Table 9. Ionization energy of some elements
Element	IE (eV)
gold (Au)	9.23
ytterbium (Yb)	6.25
bismuth (Bi)	7.29
cobalt (Co)	7.88